Formula; Symmetry; Case; Theory; Result; experimental value
rhombohedral GaCa2SiC6; No. 160; -; r2SCAN, from the optical spectrum; plasma energy of the free electrons 3.84 eV; -
KS3Br; R3m; -; SevenNet-l3i5 (machine-learned potential); formation energy -0.29 eV/atom; -
trigonal GaNi3ScPu; No. 164; -; DFT-PBE; formation energy -0.48 eV/atom; -
tetragonal GaKAs; No. 129; -; DFT (r2SCAN); net magnetic moment 0.00 μB/atom; -
monoclinic Bi3Li3Se2S4; No. 12; -; r2SCAN+rVV10; volume 22.2 Å³/atom; -
tetragonal AlAgCl4; No. 121; -; r2SCAN+rVV10; net magnetic moment 0.00 μB/atom; -
LiPO3; Cc; -; DFT (r2SCAN); volume 13.8 Å³/atom; LiPO3 (P21/c): volume 11.91 Å³/atom (diffraction)
rhombohedral C; No. 166; nanosheet, thickness of 4 layers; r2SCAN+rVV10; cleavage energy 0.40 J/m2; -
rock-salt SrSe; No. 225; +1.5% (001) biaxial strain; HSE06@PBE; calculated band gap 3.11 eV; unstrained SrSe (NaCl type, Fm-3m): band gap 3.81 eV (single crystal, 2 K, indirect, X conduction band to Γ valence band)
rock-salt GaTe; Fm-3m; -; PBE+D3(BJ); "density of states within about 0.2 eV of the Fermi level 0.392 states/eV per atom; mean Fermi velocity 11.59 10⁵ m/s"; -
cubic Ni4Nb3Sb4; No. 215; -; DFT (r2SCAN); "density 7.96 g/cm³; cohesive energy 4.61 eV/atom; states at Fermi level 0.98 per eV per atom"; -
tetragonal HgHf2; No. 139; -; phonons alone in PBEsol, at 300 K; mean free path of electrons at 300 K 2.8 nm; -
ThIrIn; Pnma; -; DFT (r2SCAN); bulk modulus 125 GPa; -
rhombohedral Sn2NaCsO3; No. 155; -; r2SCAN+rVV10, averaged at 300 K; mean hole mass 0.41 mₑ; -
LiCdWF8; I-4; -; r2SCAN+U; density 5.76 g/cm³; -
monoclinic H3Cl3O2; No. 8; -; r2SCAN+D4; net magnetic moment 0.00 μB/atom; -